Computed values

Within r2SCAN, Ca₂CuF₈ (C2/m, monoclinic) is found to have a net moment of 0.00 μB/atom.
Within HISS, a nanosheet of CaPS₃ (R3̄, rhombohedral) (1-layer) is found to have a mean electron mass of 0.57 m_e.
Y₂SnTe₄ (C2/m, monoclinic) was studied in r2SCAN+rVV10, where its highest phonon frequency equals 196 cm-1, its highest longitudinal phonon frequency at gamma equals 196 cm-1, its mean phonon frequency equals 100 cm-1, its Debye temperature of the mean phonon frequency equals 192 K, its widest phonon gap equals 0 cm-1 and its zero point energy equals 18.6 meV/atom.
Within r2SCAN, the (110) antiperovskite Yb₃SnO surface (terminated by a half layer of YbSnO, with 2 Yb beneath) is found to have an outer atoms move out from slab middle (Yb) of 0.26 Å, an outer atoms move out from slab middle (Sn) of -0.15 Å and an outer atoms move out from slab middle (O) of -0.28 Å.
Within r2SCAN+SOC, niobium iron antimonide half-Heusler (remark: The undoped crystal's own electrons and holes change the coefficient by 10 μV/K or more up to 10¹⁸ per cm³ at 600 K and up to 10¹⁹ at 900 K, and the second set's often at heavier doping and lower temperature too. Those values, of which some even have their sign reversed, hang on the gap, and on giving electrons and holes the same relaxation time. HSE06 gives these bands a gap of 1.25 eV) is found to have a undoped conductivity over relaxation time (600 K) of 0.013 ×10¹⁸ per Ω m s and a undoped conductivity over relaxation time (900 K) of 0.25 ×10¹⁸ per Ω m s.
NdRu2P2 (I4/mmm) was studied in r2SCAN, where its bulk modulus equals 106 GPa.
CaMg₂VF₈ (Cmmm, orthorhombic) was studied in r2SCAN+SOC, where its spin magnetisation equals 0.23 T.
Pd₃In (Pmm2, orthorhombic) was studied in LDA, where its density of states within about 0.2 eV of the Fermi level equals 0.537 states/eV per atom and its mean Fermi velocity equals 3.928 10⁵ m/s.
Y₂Ni₄InGa₃ (P4̄m2, tetragonal) was studied in r2SCAN, where its electrons per atom (filled shells, In 5p) equals 2.3, its band centre from the Fermi level (filled shells, In 5p) equals -3.40 eV, its electrons per atom (filled shells, Ga 4s) equals 1.2, its band centre from the Fermi level (filled shells, Ga 4s) equals -6.85 eV, its electrons per atom (filled shells, Ga 4p) equals 2.5 and its band centre from the Fermi level (filled shells, Ga 4p) equals -2.87 eV.
La₂MnC₄ (Ibam, orthorhombic) was studied in r2SCAN, where its net moment equals 0.00 μB/atom.
Within r2SCAN with HSE06 band edges, the bismuth vacancy in Bi₁₀Mo₃O₂₄ (C2, monoclinic) (Wyckoff site 4c, atomic coordinates 0.24, 0.48, 0.81) (remark: further charges may be stable) is found to have a zero phonon line (electron capture at charge +1) of 2.15 eV, a relaxation energy (electron capture at charge +1) of 1.39 eV, a mean phonon energy (electron capture at charge +1) of 83 meV and a classical barrier to nonradiative capture (electron capture at charge +1) of 0.10 eV.
perovskite manganese titanate was studied in rigid-ion Morse (force field) (remark: not the ground state), where its volume equals 10.6 Å³/atom. Experimentally, MnTiO3 (R-3) has a volume of 10.89 Å³/atom (diffraction).